crystal, symmetry, case, observed, theory, remark, result
CuMnRuO6, "P-31c, #163", -, -, HSE06, -, max abs(m) in Mn atomic spheres 2.56 μB; max abs(m) in Ru atomic spheres 1.47 μB; max abs(m) in Cu atomic spheres 1.03 μB
AuGaTeSe, "I212121, #24", -, -, optB88-vdW, -, mean atomic volume 28.7 Å^3/atom
half-Heusler ZrPdSn, -, -, -, r2SCAN + spin-orbit coupling, "The undoped crystal's own electrons and holes change the coefficient by 10 μV/K or more up to 10¹⁹ per cm³ at 600 K and up to 10²⁰ at 900 K, and the second set's often at heavier doping and lower temperature too. Those values, of which some even have their sign reversed, hang on the gap, and on giving electrons and holes the same relaxation time. HSE06 gives these bands a gap of 0.63 eV", "intrinsic charge-carrier density (n_i, 300 K) 1.8e+15 cm⁻³; intrinsic charge-carrier density (n_i, 600 K) 9.3e+17 cm⁻³; intrinsic charge-carrier density (n_i, 900 K) 9.7e+18 cm⁻³"
La2PdGe3, Imm2, -, -, r²SCAN, -, mean Bader atomic volume of lanthanum 22.9 Å3; mean Bader atomic volume of palladium 23.6 Å3; mean Bader atomic volume of germanium 23.3 Å3
LaAl2Ge2, "I4/mmm, #139", -, LaAl2Ge2 (P-3m1): volume = 22.43 Å³/atom (diffraction), r²SCAN, -, mean atomic volume 20.6 Å^3/atom
MgCd3Pt4In4, "P-43m, #215", -, -, GGA-PBEsol, -, N(E) within ~0.4 eV of E_F 0.418 states/eV per atom; polycrystalline shear modulus in the Voigt-Reuss-Hill approximation 19.34 GPa; VRH-averaged elastic modulus E 54.50 GPa; maximum zone-centre vibrational frequency of the computational cell 236.6 cm-1; mixing enthalpy with respect to F-43m MgPtIn and F-43m CdPtIn -2.199 meV atom⁻¹; ν (Hill average) 0.409
Li2Ag2MgCl6, "C2/m, #12", -, -, r²SCAN, -, average net Bader charge per Li atom 0.91 e; average net Bader charge per Ag atom 0.64 e; average net Bader charge per Mg atom 1.74 e; average net Bader charge per Cl atom -0.81 e
Sc2Cu2C, "R-3m, #166", -, -, r²SCAN, -, theoretical E_gap 0.00 eV
TiCo7, "Fm-3m, #225", -, -, GGA-PBEsol, -, rigidity modulus 102 GPa; Young modulus 264 GPa
BaCaZnO3, Cmcm, -, -, r²SCAN, elastically unstable, C11 182 GPa; C12 56.4 GPa; C13 50.9 GPa; C22 151 GPa; C23 22.7 GPa; C33 80.7 GPa
CuAgZnBr4, "P1, #1", "ordering with P1 symmetry, 67% of pairs unlike", -, r²SCAN, doubtful, hole effective mass m_h* harmonically averaged over directions 2.126 m0
CsNaPbO3, "Cmcm, #63", -, -, r²SCAN, -, principal EFG component V_zz at the Cs site 15.6 ×10²¹ V/m²; η_Q(Cs) 0.09; Cs NQCC (absolute value) 1.29 MHz; Cs NQR frequency ν_NQR (highest line) 0.277 MHz; principal EFG component V_zz at the Na site -0.37 ×10²¹ V/m²; η_Q(Na) 0.21
LaAlSe2, Pmn21, -, -, HISS, without LO-TO splitting, maximum zone-center phonon frequency (no LO-TO splitting) 362 cm-1
Ba2AsCl, "R-3m, #166", (10-14) surface plane, -, r²SCAN, -, surface energy per unit area 0.34 J m-2
Ti2ReCo, Fm-3m, -, -, r²SCAN, -, rigidity modulus 104 GPa; Young modulus 265 GPa
KTlTeO3, "P-3, #147", -, -, r²SCAN, -, energy above the ground-state hull 26 meV atom⁻¹; cohesive energy E_c 3.58 eV per atom; crystal density 5.58 g/cc; formation enthalpy with spin-orbit coupling -1.251 eV per atom
Hf6Co5Ni, Immm, -, -, r²SCAN, -, theoretical E_g (with SOC) 0.00 eV
In2SiTe, I-42d, -, -, r2SCANh, -, mean atomic volume 31.7 Å^3/atom
CdGaON, "Pca21, #29", -, -, r²SCAN, -, "lattice thermal conductivity κ_a at 300 K from r2SCAN BTE calculations 13.02 W m⁻¹ K⁻¹; κ_ph(300 K) parallel to b from the Peierls–Boltzmann equation at the r²SCAN level 12.20 W m⁻¹ K⁻¹; lattice thermal conductivity along the c axis at 300 K (BTE, r2SCAN) 16.80 W m⁻¹ K⁻¹; MFP below which phonons contribute 50% of κ_lat at 300 K (r²SCAN, BTE) 123.0 nm; isotropic average of the lattice thermal conductivity tensor at 300 K without isotopic disorder (phonon Boltzmann equation, r2SCAN meta-GGA) 14.60 W m⁻¹ K⁻¹; 4ph scattering rate Γ_4ph normalised by the total rate for heat-carrying modes at 300 K (BTE with r2SCAN force constants) 7.2 %"
Ta2O5(100) on MgCN2(01-12), -, -, -, r2SCAN+rVV10, -, work of separation 1.01 J m-2; minimum interfacial distance 2.10 Å; interface dipole potential step ΔV 0.52 eV
cadmium metatitanate (CdTiO3), "Pnma, #62", -, "band gap = 2.8 eV (powder, diffuse reflectance)", GGA-PBEsol, -, theoretical E_gap 2.19 eV
HfTa2B4, "Immm, #71", -, -, r²SCAN, -, Ta NQCC (absolute value) 739 MHz; Ta NQR frequency ν_NQR (highest line) 158 MHz
Ru5Al4Ge, P4/mmm, -, -, r²SCAN, -, Ru 4d partial density of states at the Fermi level per eV per Ru atom 1.14; Al 3p partial density of states at the Fermi level per eV per Al atom 0.15; Ge 4s partial density of states at the Fermi level per eV per Ge atom 0.080; Ge 4p partial density of states at the Fermi level per eV per Ge atom 0.11
C11H20Cl3NO3, P21, -, -, r2SCAN + spin-orbit coupling, -, spin splitting ΔE_VB 0.00 meV; conduction-band spin splitting 2 meV